formula; space group; system; observed; functional; remark; result
LaMn2AlGaC; P4mm; -; -; DFT-PBEsol; -; magnetic moment 0.25 μB/atom
Na14Cd2O9; P-3; Mg_Na, at (0.04, 0.36, 0.09), Wyckoff 6g, synthesis conditions most conducive to this defect; -; r2SCAN with HSE06 band edges; -; E_form (EF at midgap) 0.13 eV
V4Mn5Fe; P4/mmm; -; -; DFT (r2SCAN); -; magnetic moment 0.70 μB/atom
Ba3Au4Zn7; C2/m; -; -; DFT (r2SCAN); -; computed band gap with SOC 0.00 eV
MgHgSn2As2P2; C2; -; -; MACE-MPA-0 (machine-learned potential); -; incompressibility 54 GPa
half-Heusler MgCuSn(110) slab; -; top layer MgCuSn, then MgCuSn; -; DFT (r2SCAN); -; "Mg surface-atom displacement along the outward normal, referenced to the slab center -0.04 Å; Cu surface-atom displacement along the outward normal, referenced to the slab center -0.09 Å; Sn surface-atom displacement along the outward normal, referenced to the slab center 0.04 Å"
In2ScN3; P3m1; -; -; DFT-PBEsol; -; average volume per atom 15.0 Å³ per atom
rutile SnO2; P42/mnm; Sb on Sn's site next to Sb on Sn's site; -; DFT (r2SCAN); -; binding energy of the complex (energy cost of separating the pair) for Sb_Sn^{•} + Sb_Sn^{•} → (Sb_Sn-Sb_Sn)^{••} -0.37 eV
3R-niobium disulfide; -; -; bulk modulus = 57 GPa (3-layer polytype, powder X-ray diffraction in a diamond anvil cell to 14 GPa); r2SCAN+rVV10; -; "linear pressure coefficient of Eg -8.8 meV/GPa; computed band gap volume deformation potential 0.33 eV; computed hydrostatic deformation potential of the lowest direct gap (dE/d ln V) 0.28 eV; d ln M/d ln V 0.49; hydrostatic bulk modulus 37.8 GPa"
paracelsian-type SrGa2Si2O8; -; Ga_Si, Wyckoff 4e, x = 0.06, y = 0.08, z = 0.74; -; hybrid DFT (HSE06); further charges may be stable; "transition level ε(0/−1) measured from the VBM 1.32 eV; transition level ε(0/−1) measured down from the CBM 4.65 eV"
NaCl-type NdSb(100) on top of orthorhombic GeSe(100); -; -; -; r2SCAN+rVV10; -; "minimum interfacial distance 2.88 Å; interfacial dipole -0.381 eV"
Hg3VO4; P-3; -; -; r2SCAN+U; -; formation enthalpy -1.21 eV per atom
BaCaIn2Al2Te8; P422; -; -; OFR2; -; average volume per atom 34.3 Å³ per atom
MgBe2S3; Cc; free holes; -; r2SCAN+SOC; -; "peak relaxation-time-normalized power factor at room temperature 17 ×10¹⁰ W/(m K² s); peak relaxation-time-normalized power factor at 600 K 43 ×10¹⁰ W/(m K² s); peak relaxation-time-normalized power factor at 900 K 62 ×10¹⁰ W/(m K² s)"
SrCoGe; P4/nmm; -; -; r2SCAN+SOC; -; "Co orbital magnetic moment (spin quantization axis along [1 −1 0]) 0.076 Bohr magnetons; Co orbital moment for magnetization along the c axis 0.061 Bohr magnetons"
TiFeAl; Pnma; -; -; DFT (r2SCAN); -; "spontaneous magnetization 0.26 T; spin polarization at EF -39 %"
PtS2O6F2; P-3; -; -; r2SCAN+rVV10; -; closest interlayer contact distance 2.93 Å
CaRh2Sn4; Pnma; -; -; DFT (r2SCAN); -; "NN Rh–Sn separation 2.71 Å; NN Ca–Sn separation 3.14 Å"
CuMn(PO4)2; P21/m; (10-1) surface, ending in 2 O over O, from the bulk band edges; -; DFT (r2SCAN); -; surface ionisation energy 7.47 eV
Tb3Se4; I-43d; -; -; DFT (r2SCAN); -; formation enthalpy -2.07 eV per atom
Ca2PdAu(110) slab; Fm-3m; 10.0 Å slab; -; HISS+SOC; -; electronic density of states near the Fermi level (within about 0.2 eV) 0.339 states/eV per atom
Hf2Mn3Fe; R-3m; -; -; DFT (r2SCAN); -; formation enthalpy -0.14 eV per atom
Pd2PtSn; P4/mmm; -4.5% equibiaxial strain in (001); -; vdW-DF2; -; minimum optical phonon frequency ω_min at the Γ point (imaginary modes negative) 52.26 cm^-1
Y6AsP2Te3; C2/m; -; -; r2SCAN+rVV10; -; g(EF) 0.38 per eV per atom
hexagonal AuSn(0001) on top of C40 NbGe2(0001); -; -; -; r2SCAN+rVV10; -; minimum interfacial distance 2.48 Å
YHg3; P6_3/mmc; -; -; DFT (r2SCAN); -; ρλ along the worst axis 14.4 ×10⁻¹⁶ Ω m²
Sc4CS3(100) slab; I4/mmm; 10.1 Å slab; -; DFT-PBEsol; -; surface energy σ 0.68 J/m2
C7H7ClCuNO; P2_1/c; -; -; hybrid DFT (HSE06); -; computed bandgap 2.43 eV
AuAg2Sn3; P6_3/mmc; -; -; DFT (LDA); -; electronic density of states near the Fermi level (within about 0.4 eV) 0.358 states/eV per atom
Na3In(PO4)2; C2/m; n-type carriers; -; HSE06+SOC; -; "peak relaxation-time-normalized power factor at room temperature 3.0 ×10¹⁰ W/(m K² s); peak relaxation-time-normalized power factor at 600 K 8.2 ×10¹⁰ W/(m K² s); peak relaxation-time-normalized power factor at 900 K 15 ×10¹⁰ W/(m K² s)"
Pd3Mg7; Im-3m; -; -; PET-OMat-S (machine-learned potential); -; "VRH shear modulus G 18.01 GPa; polycrystalline Young's modulus (Hill) 48.94 GPa; elastic stiffness c11 83.20 GPa; elastic stiffness c12 45.03 GPa; elastic stiffness c44 17.33 GPa; Poisson's ratio νH in the Hill approximation 0.359"
RaV2O6; C222; -; -; DFT (r2SCAN); -; "average Ra Bader charge 1.73 e; average V Bader charge 2.26 e; average O Bader charge -1.04 e"